Within DFT-r2SCAN, Ti5In [P-62m, #189] (+0.5% biaxial strain in the (0001) plane) is found to have a min. optical phonon freq. at Γ (imag. as negative) of 124.5 cm^-1.
Within r²SCAN shifted to the HSE06 gap, KPtO2 [Cmcm, #63] is found to have a long-wavelength refractive index of 2.66, an electronic contribution to the dielectric constant of 7.10, a birefringence Δn at long wavelengths of 2.100, a Δn at 589 nm of 0.616, a direct-transition absorption onset at α = 1 × 10⁴ cm⁻¹ of 1.68 eV and a calculated optical absorption onset relative to E_g of 0.01 eV.
Y3FeO6 [Cmc21, #36] was studied in r²SCAN+U and HSE06, where its highest polar LO phonon frequency equals 694 cm^-1.
MgSc2HfN4 [P2/m, #10] was studied in r²SCAN shifted to the HSE06 gap, where its long-wavelength refractive index equals 2.87, its electronic contribution to the dielectric constant equals 8.24, its RI at 589 nm equals 3.53, its birefringence Δn at long wavelengths equals 0.046, its Δn at 589 nm equals 0.411 and its direct-transition absorption onset at α = 1 × 10⁴ cm⁻¹ equals 1.91 eV.
Within DFT-r2SCAN, zinc oxide is found to have a highest polar LO phonon frequency of 567 cm^-1. Experiment gives it a zone-centre LO phonon of 583 cm⁻¹ (wurtzite, E1, bulk, Raman).
Within DFT-r2SCAN, La2IrAl3 [P63/mmc, #194] is found to have an Al quadrupolar coupling magnitude of 7.67 MHz and an Al NQR frequency ν_NQR (highest line) of 2.27 MHz.
Within DFT-r2SCAN, SrCa4CdSe6 [C2/m, #12] (-3.6% biaxial strain in the (010) plane, other dimensions held) is found to have a strain energy E_s of 29.80 meV per atom and an average of the two in-plane principal stresses (tension taken as positive) of -5.457 GPa.
In3AlN3P [P3m1, #156] was studied in RPA@r²SCAN, where its formation energy equals -0.25 eV atom⁻¹.
AlGeSe [P-3m1] was studied in DFT-HSE06, where its calculated direct band gap equals 1.41 eV.
Within DFT-r2SCAN, Ti5Mn [P4/mmm] is found to have an Im ε_inter at ħω = 3 eV of 21 and an Im ε_inter at ħω = 5 eV of 7.4.
Within DFT-HSE06, Na2MnV2Se6 [C2/m, #12] is found to have a calculated VBM–CBM gap of 0.00 eV.
Within r²SCAN+rVV10, Bi3OTe3 [P63/m, #176] is found to have a ρλ along the worst axis of 843 ×10⁻¹⁶ Ω m².
Within DFT-r2SCAN, CuSbAsO6 [C2/c] is found to have a band gap pressure coefficient of -30.3 meV/GPa, a calculated volumetric deformation potential of the energy gap of 3.22 eV, a calculated volume deformation potential of the minimum direct band gap of 3.44 eV, a relative change in magnetic moment per unit volumetric strain, (dM/M)/(dV/V) of 0.00 and a bulk modulus of 106 GPa.
Within r²SCAN+rVV10, Nb3Te4(10-10) (P63/m) on W(110) (Im-3m) is found to have a work per unit area to separate the interface into two free surfaces of 2.29 J/m2, a shortest nearest-neighbour distance across the interface of 2.59 angstrom and a contact potential difference Φ(Nb3Te4) − Φ(W) of -1.33 eV.
Sb on W's site in amorphous WO3 (mean over sites) was studied in DFT-HSE06 (remark: this method missed its lab check; a learned potential made the glass), where its vertical CTL (0 → -1) vs. VBM equals 3.69 eV, its vertical charge transition level below the CBM, charge 0 to -1 equals 0.11 eV, its vertical CTL (-2 → -1) vs. VBM equals 1.38 eV, its vertical charge transition level below the CBM, charge -2 to -1 equals 2.41 eV, its vertical CTL (-3 → -2) vs. VBM equals 0.74 eV and its vertical charge transition level below the CBM, charge -3 to -2 equals 3.03 eV.
Within WC, TaWMo2As4 [Amm2] is found to have a D(E) averaged from about 0.2 eV below to about 0.2 eV above E_F of 0.421 states/eV per atom.
Pt2RhSi [Fmmm] was studied in DFT-r2SCAN, where its distance between the nearest rhodium and silicon atoms equals 2.37 angstrom and its distance between the nearest platinum and silicon atoms equals 2.42 angstrom.
Within DFT-r2SCAN, AgPdP [F-43m, #216] is found to have a calculated VBM–CBM gap of 0.00 eV.
amorphous Al51Si49 oxynitride with 22% N was studied in r²SCAN+rVV10 (remark: a learned potential made the glass), where its specific mass equals 2.88 g/cm³.
Within DFT-HSE06, chalcopyrite cadmium silicon arsenide [I-42d, #122] (+1% uniaxial strain along [001]) is found to have an effective mass of electrons of 0.08 mₑ.
Within DFT-HSE06, K2Cu2ThS4 [C2/m] is found to have a calculated direct band gap of 1.90 eV. Measurements on it find a band gap of 2.17 eV (optical measurement).
CaOsSi2 [P21/m] was studied in DFT-r2SCAN, where its formation energy equals -0.58 eV atom⁻¹.
MnZrO3 [R3c, #161] was studied in r²SCANh, where its calculated direct band gap equals 4.17 eV, its bandgap calculated with spin–orbit coupling (SOC) equals 4.13 eV, its volumetric mass density equals 5.34 g/cm³ and its decomposition energy ΔE_d (compound minus competing phases) equals 32 meV per atom.
An ultrathin sheet of aluminium chloride [R-3, #148] (3 layers) was studied in rVV10, where its cleaving energy equals 0.26 J/m2.
A pair of S_Se and Se_S antisite defects in ordered GeSe0.25S0.75 [P-1, #2] (charge: 0) was studied in r²SCAN+rVV10, where its E_f (close antisite pair) equals -0.02 eV.
NpWO6 [P4/nmm, #129] was studied in r²SCAN+U, where its minimum optical vibrational frequency equals 11 cm^-1.
ZrNi2Ge3 [I4/mmm] was studied in DFT-r2SCAN, where its average interband ε₂ between 800 and 2500 nm equals 28.
Sc2CS [R3m, #160] was studied in TASK, where its effective mass of electrons equals 0.35 mₑ.
Within DFT-r2SCAN, Ti2Ni3Zn [P4/mmm, #123] is found to have a L* value of 73, an a* value of -1, a b* of -4 and a CIELAB chroma of 4.
Within DFT-HSE06, B on Si's site next to Pt on Si's site in diamond cubic Si [Fd-3m] is found to have an ε(+1/0) − E_v of 0.28 eV, an E_c − ε(+1/0) of 0.86 eV, an ε(0/−1) − E_v of 0.72 eV and an E_c − ε(0/−1) of 0.42 eV.
Tl3PaPu3S8 [R-3m, #166] was studied in r²SCAN+rVV10, where its EFG tensor eigenvalue V_zz for Tl equals -6.13 ×10²¹ V/m² and its Tl-site field-gradient asymmetry parameter equals 0.26.
Within r²SCAN+rVV10, HgGa2 [P-3m1] is found to have a formation energy of 0.11 eV atom⁻¹.